Simulation summary

Experimentally, unstrained Ba3Lu4O9 (R3) has a band gap of 5.64 eV (powder, diffuse reflectance). Within PBEsol, Ba3Lu4O9 [R32] (+1% biaxial strain in the (0001) plane) is found to have a calculated smallest direct gap of 3.106 eV.

HfPt8 [I4/mmm, #139] was studied in r²SCAN, where its states at the Fermi level equals 0.93 per eV per atom.

WMoSi4 [P4/mmm, #123] was studied in PET-OMat-S (machine-learned potential), where its volume equals 14 Å³/atom.

Within r²SCAN, Ni2Pt8Zn [C2/m, #12] is found to have an energy of formation of -0.2 eV/atom.

Within HSE06+D3(BJ), HgSbAs [R3m, #160] (remark: doubtful: it includes the strain energy of another functional's geometry) is found to have an energy of formation of 0.1 eV/atom.

Experimentally, unstrained TlCl (NaCl structure, Fm-3m) has a density of 6.37 g/cm³. Within PBEsol, rock salt thallium chloride [Fm-3m, #225] (-2% biaxial strain in the (110) plane) is found to have a density of 6.398 g/cm³, a mean distance to the nearest neighbour of 3.102 Å, a shortest distance from Tl to its first shell of neighbours of 3.102 Å, a longest distance from Tl to its first shell of neighbours of 3.169 Å and a strain normal to the (110) plane of 2.215 %.

V5Fe4P4 [I4/m, #87] was studied in r²SCAN, where its net moment equals 0.9 μB/atom.

Within r²SCAN, BGGS [P1, #1] is found to have a mean on site force constant (Ba) of 27 N/m, a mean on site force constant (Ga) of 193 N/m, a mean on site force constant (Ge) of 273 N/m and a mean on site force constant (S) of 143 N/m.

Within r²SCAN, NbMoPt6 [Pmm2, #25] is found to have an elastic constant (C11) of 449 GPa, an elastic constant (C12) of 176 GPa, an elastic constant (C13) of 205 GPa, an elastic constant (C22) of 481 GPa, an elastic constant (C23) of 194 GPa and an elastic constant (C33) of 443 GPa.

Mn7FeO10Cl3 [Fm-3m] was studied in r2SCAN+U, where its bulk over shear modulus equals 2.42, its longitudinal sound speed equals 7.13 km/s, its transverse sound speed equals 3.68 km/s, its mean sound speed equals 4.12 km/s, its Debye temperature equals 515 K and its minimum lattice thermal conductivity equals 1.4 W/(m K).

TiW5AlCu [Pmm2, #25] was studied in HSE06, where its calculated band gap equals 0.0 eV.

Within r²SCAN, Mo2GeB [P6_3/mmc, #194] is found to have a nearest neighbours (Mo–B) of 2.19 Å and a nearest neighbours (Mo–Ge) of 2.62 Å.

Electrons in K3Ta3O6(BO3)2 [P-62m, #189] was studied in HSE06 with spin–orbit coupling, where its highest power factor over relaxation time (300 K) equals 4.9 ×10¹⁰ W/(m K² s), its highest power factor over relaxation time (600 K) equals 14 ×10¹⁰ W/(m K² s) and its highest power factor over relaxation time (900 K) equals 26 ×10¹⁰ W/(m K² s).

When LuNiC2 (monoclinic CDW superstructure, Cm) is measured, the Debye temperature is 500 K (single crystal, calorimetric, low temperature specific heat). LuNiC2 [P4/nmm, #129] was studied in PBEsol, where its elastic constant C33 equals 410.2 GPa, its elastic constant C44 equals 82.60 GPa, its Poisson's ratio (Hill average) equals 0.270, its longitudinal speed of sound in a polycrystal equals 5.797 km/s, its transverse speed of sound in a polycrystal equals 3.253 km/s and its elastic Debye temperature equals 490.1 K.

Holes in Zn3InAlSe6 [R3, #146] was studied in r2SCAN with spin–orbit coupling, where its highest power factor over relaxation time (300 K) equals 5.3 ×10¹⁰ W/(m K² s), its highest power factor over relaxation time (600 K) equals 17 ×10¹⁰ W/(m K² s) and its highest power factor over relaxation time (900 K) equals 30 ×10¹⁰ W/(m K² s).

Within r²SCAN, Cu2RuO4 [P2/m, #10] is found to have a calculated band gap of 0.1 eV.

Within r²SCAN, CaEu2B10O19 [C2] is found to have an energy above hull of 3 meV/atom, a cohesive energy of 6.62 eV/atom and a density of 3.93 g/cm³.

TlSn2VCl8 [P-1, #2] was studied in r2SCAN+U+rVV10, where its net moment equals 0.2 μB/atom.

Within r²SCAN, SrMg2AuSn [I4mm, #107] is found to have a nearest neighbours (Au–Sn) of 2.76 Å, a nearest neighbours (Mg–Au) of 2.76 Å and a nearest neighbours (Sr–Sn) of 3.50 Å.

Within r²SCAN, a largely disordered Al3Pt electrode on a-ZrO2, interfacial oxygen 4.5 nm⁻² (remark: a learned potential made the glass; this method failed its lab check) is found to have an effective work function of 3.489 eV.

ZnAlPSe [R3m] was studied in r²SCAN, where its largest Pockels coefficient equals 1.85 pm/V, its largest n3r equals 32.9 pm/V and its largest n3r over the permittivity along the field equals 3.49 pm/V.

Sr2InGaTe5 [Cmc21] was studied in r2SCAN+rVV10, where its electrons per atom (filled shells, In 5s) equals 1.1, its band centre from the valence band top (filled shells, In 5s) equals -5.66 eV, its electrons per atom (filled shells, In 5p) equals 1.7, its electrons per atom (filled shells, Ga 4s) equals 1.2, its band centre from the valence band top (filled shells, Ga 4s) equals -6.76 eV and its electrons per atom (filled shells, Ga 4p) equals 1.9.

Within r2SCAN+rVV10, cubic ZnTe (110) on top of tetragonal AlGaAs2 (001) [zincblende (100)] is found to have a work of separation of 0.27 J/m², a shortest distance across of 2.45 Å and an interface dipole of -0.01 eV.

the AlxGa1−xN (x = 0.8125)/AlN heterojunction, (0001) orientation, at the in-plane lattice constant of AlN was studied in HSE06 with spin–orbit coupling, where its electron barrier from the first layer into the second equals 0.368 eV, its calculated first layer's gap equals 5.18 eV and its calculated second layer's gap equals 5.64 eV.